r2SCAN+rVV10 with HSE06 band edges predicts that Li2S(110)/AlInP2(112) [zincblende (110)], lattice match 4 has a valence band offset ΔEv (positive if lower in the substrate) of -1.32 eV and a conduction band offset ΔEc (positive if lower in the substrate) of 0.819 eV. HSE gives CdPb5SeTe5 [P3m1, trigonal] (biaxially strained by -2.4% in the (0001) plane) a perpendicular strain ε⊥ along the (0001) normal of 2.240 %. r²SCAN predicts that NaCl-type MnN (T = 600 K) has a Λ_median of heat-carrying phonons of 14 nm, a κ-weighted median phonon speed of 3.9 km s⁻¹ and a median phonon scattering time for heat-carrying modes of 3.4 ps. HSE06+SOC gives conduction electrons in Zn3Ba2As2O2 [I4/mmm, tetragonal] a Seebeck coefficient at 900 K and a carrier concentration of 1e+18 cm⁻³ of -510 μV/K, a Seebeck coefficient at 900 K and a carrier concentration of 1e+19 cm⁻³ of -323 μV/K and a Seebeck coefficient at 900 K and a carrier concentration of 1e+20 cm⁻³ of -144 μV/K. SevenNet-0 (machine-learned potential) predicts that Mg2TiGeO6 [C2/m] (1 + 1 superlattice) has a G_VRH of 53.54 GPa, a Hill-averaged Young's modulus of 143.7 GPa, a highest zone-center phonon frequency of the computed cell of 682.4 cm⁻¹, a Poisson's ratio (Voigt–Reuss–Hill average) of 0.342, a polycrystalline longitudinal sound velocity of 7.005 km s⁻¹ and a speed of sound (shear waves, polycrystal) of 3.431 km s⁻¹. r²SCAN predicts that a defect pair of an Y substitutional on Zr and a N substitutional on O in zircon-type ZrSiO4 (remark: the host may rearrange around N_O–Y_Zr(+1)) has a metastable ε(+/2+) − Ev of 0.15 eV. r2SCAN+rVV10 shifted to the HSE06 gap gives Ba6Te3SeS2 [C2/m, monoclinic] a n∞ of 2.25, an optical permittivity ε_opt of 5.08, a real part of the complex refractive index at 589 nm of 2.42, a birefringence in the long-wavelength limit of 0.009, a birefringence (λ = 589 nm) of 0.003 and an absorption threshold for vertical transitions at α = 1 μm⁻¹ of 2.72 eV. r²SCAN gives Co2Mg5Y4 [P2/m, monoclinic] a logarithmic volume derivative of the magnetic moment of 0.86 and an inverse volume compressibility of 43.0 GPa. r2SCAN+SOC predicts that CsRbPb2Bi2 [Imm2] has an electronic band gap at the r2SCAN+SOC level of 0.23 eV. SevenNet-l3i5 (machine-learned potential) gives ZrO2 [C2/m] an average volume per atom of 15.4 A^3/atom. As measured, ZrO2 (P21/c) has a volume of 11.74 Å³/atom (diffraction). r2SCAN+rVV10 predicts that Ge2SbTe4 [C2/m, monoclinic] has an interband imaginary permittivity ε″ at 0.5 eV of 16, an interband imaginary permittivity ε″ at 0.75 eV of 12, an interband imaginary permittivity ε″ at 1 eV of 17, an interband imaginary permittivity ε″ at 1.25 eV of 23, an interband imaginary permittivity ε″ at 1.5 eV of 27 and an interband imaginary permittivity ε″ at 2 eV of 30. r2SCAN+U gives FeS2O6 [P-1, triclinic] a per-axis rms displacement of Fe atoms from equilibrium at 0 K of 0.046 Å, a per-axis rms displacement of S atoms from equilibrium at 0 K of 0.048 Å and a per-axis rms displacement of O atoms from equilibrium at 0 K of 0.066 Å. r2SCAN+rVV10 predicts that NbP(001) on a cubic PbTiO3(110) substrate has a closest atomic contact across the interface of 2.06 Å and a dipole-induced potential shift at the interface of 0.738 eV. r²SCAN predicts that PtNi4Se8 [C2/m, monoclinic] has a plasma frequency ωp of 2.93 eV, a root-mean-square Fermi velocity of 3.30 ×10⁵ m/s, a figure of merit ρ0λ of 20.5 ×10⁻¹⁶ Ω m², a smallest principal plasma frequency of 2.67 eV, a Drude plasma energy (maximum over directions) of 3.18 eV and a ρ × λ (best axis) of 18.2 ×10⁻¹⁶ Ω m². r2SCAN+D3(BJ) gives Li2BaSnO4 [I-42m] a formation energy from the elements of -2.26 eV/atom. LDA gives Ga2In4PtLa [P4/mmm, tetragonal] (biaxially strained by +3% in the (001) plane) a density of electronic states g(E) within roughly 0.2 eV on either side of the Fermi level of 0.370 states/eV per atom.